## Y₃Ag₃HfTe₈ (space group R3̄m)
r2SCAN shifted to the HSE06 gap + SOC results
calculated excess of the optical onset over the energy gap: 0.51 eV
direct absorption onset at α = 10 μm⁻¹: 2.04 eV
coefficient of direct absorption for 589 nm light: 15 per μm
limiting efficiency of a 0.5-micrometre-thick solar cell based on the direct absorption spectrum: 17.7 %

## MnGaF₅ (space group C2/c), neutral gallium vacancy (V_Ga), gallium-rich environment
r2SCAN results
defect formation enthalpy ΔHf: 6.54 eV

## AgPbF₆ (space group P1̄)
r2SCAN results
mean Ag spin magnetic moment including the spin polarization it induces: 1 μ_B

## Cs₃SnF₇ (space group P4/mbm)
r2SCAN results
cell volume per atom: 21.1 Å³ per atom

## MnFeBr₄ (space group C2/m)
r2SCAN+U+rVV10 results
mean atoms-in-molecules (AIM) charge on Mn: 1.35 e
mean atoms-in-molecules (AIM) charge on Fe: 1.25 e
mean atoms-in-molecules (AIM) charge on Br: -0.65 e

## Ga₂B₂N₃P (space group P3m1)
HSE06 results
calculated band gap: 0.00 eV

## Cu₂Al₂Se₃S (space group C2), electrons as charge carriers
r2SCAN + SOC results
max. power factor/τ (T = 300 K): 3.0 ×10¹⁰ W/(m K² s)
max. power factor/τ (T = 600 K): 12 ×10¹⁰ W/(m K² s)
max. power factor/τ (T = 900 K): 27 ×10¹⁰ W/(m K² s)

## ZnAs2 (space group P-3m1), on the lattice of HgAs2
PBEsol results
mean distance to the closest neighbouring atom: 2.724 angstrom
mean bond length between the Zn site and its 6 nearest neighbours: 2.998 angstrom

## TiCo6Si6 (space group P6/mmm)
r2SCAN results
Fermi-level density of states: 0.31 per eV per atom

## Hg₃Zn₂S₄Te (space group R3m)
r2SCAN results
min. optical phonon freq. at Γ (imag. as negative): 18.62 1/cm

## Cs₂PbBr₃Cl (space group Immm)
r2SCAN+rVV10 results
Vzz(Cl): 7.90 ×10²¹ V/m²
chlorine electric field gradient (EFG) asymmetry parameter: 0.22
modulus of the chlorine nuclear quadrupole coupling e²Qq/h: 15.6 MHz
Cl NQR frequency ν_NQR (highest line): 7.86 MHz

## Y₃Rh₂PdSn₃ (space group P6̄2m)
r2SCAN results
remark: metallic, and in good metals electrons carry most of the heat
electron thermal conductivity ke at 300 K (WF law): 23 W/(m K)
K/μ: 2.47
compressional wave velocity: 4.56 km/s
transverse sound velocity: 2.34 km/s
average speed of sound: 2.62 km/s
Debye temperature θD: 282 K
minimum phonon thermal conductivity: 0.67 W/(m K)

## VO2 (space group C2/m)
r2SCAN+U results
E_hull: 18 meV/atom
theoretical density: 4.15 g/cc
observed: VO2 (P21/c): density = 4.65 g/cm³

## LiAlH₄ (lithium aluminum hydride) (space group Pnc2)
r2SCAN results
cell volume per atom: 8.4 Å³ per atom
observed: LiAlH4 (P21/c): volume = 11.47 Å³/atom (diffraction)

## GdBiO2S (space group P3m1)
r2SCAN results
ab-plane hole mass: 1.7 m_0
hole effective mass along the c axis: 0.39 m_0

## TaNbC (space group Pnma)
PBEsol results
magnetic moment: 0.00 Bohr magnetons per atom

## Ba₃SnO(110)/Sc₂Se₃(001) junction
r2SCAN+rVV10 results
remark: this method failed a lab check: work of separation
ideal work of separation (W_sep): 1.14 J/m2

## GdBr₂I (space group Cmcm)
r2SCAN results
min. optical phonon freq. at Γ (imag. as negative): 42.93 1/cm

## Zr2PdBe2 (space group P4/mbm)
r2SCAN results
ΔHf: -0.42 eV atom⁻¹

## MnPtTiO₆ (space group P3̄1c)
r2SCAN+U results
mean Mn spin magnetic moment including the spin polarization it induces: 3 μ_B

## La2Pd4Zn3Al (space group P-4m2)
r2SCAN results
remark: metallic, and in good metals electrons carry most of the heat
K/μ: 6.59
compressional wave velocity: 3.89 km/s
transverse sound velocity: 1.38 km/s
average speed of sound: 1.57 km/s
Debye temperature θD: 174 K
minimum phonon thermal conductivity: 0.51 W/(m K)

## laurionite-type lead hydroxybromide
r2SCAN results
ε(0): 23.6

## SrCu₂Te₂ (space group P3̄m1)
PBEsol results
remark: without LO-TO splitting
highest optical phonon frequency at Γ: 159 1/cm

## Pd3Au2Zn2 (space group C2/m)
r2SCAN results
total DOS at the Fermi energy calculated with SOC: 0.36 per eV per atom

## Ba₂Au₃Zn₄Bi (space group P4̄m2)
r2SCAN results
optical reflectivity R at 450 nm: 55 %
optical reflectivity R at 550 nm: 60 %
optical reflectivity R at 633 nm: 58 %
optical reflectivity R at 650 nm: 58 %

## MoCr₂ (space group Fd3̄m), (210) slab, NSP calculation
r2SCAN+rVV10 results
WF: 4.31 eV

## Mg₂MnPd₉ (space group P4/mmm)
r2SCAN results
mean atoms-in-molecules (AIM) charge on Mg: 1.62 e
mean atoms-in-molecules (AIM) charge on Mn: 0.98 e
mean atoms-in-molecules (AIM) charge on Pd: -0.47 e

## Bi₃Se₄(0001) on top of MoSe₂(0001)
r2SCAN+rVV10 with HSE06 band edges results
remark: this method failed a lab check: a barrier's change between two metals on one substrate
n-type barrier height: 0.82 eV
p-type barrier height: 0.58 eV

## TaB (space group Pnma), interstitial H
r2SCAN results
E_bind (single H interstitial): -0.87 eV
relaxation volume Ω_rel of an interstitial hydrogen atom: 2.0 Å³
total magnetic moment of the cell with one extra H atom relative to the pristine cell: 0.00 μ_B

## ScZn₂Al (space group Ama2)
r2SCAN results
ΔHf: -0.35 eV atom⁻¹

## V₂Fe₂Au (space group P4/mbm)
r2SCAN results
Fermi-level density of states: 0.68 per eV per atom

## MgPdPtAl (space group F4̄3m)
r2SCAN results
remark: metallic, and in good metals electrons carry most of the heat
electron thermal conductivity ke at 300 K (WF law): 110 W/(m K)
K/μ: 3.83
compressional wave velocity: 4.57 km/s
transverse sound velocity: 2.01 km/s
average speed of sound: 2.27 km/s
Debye temperature θD: 275 K
minimum phonon thermal conductivity: 0.79 W/(m K)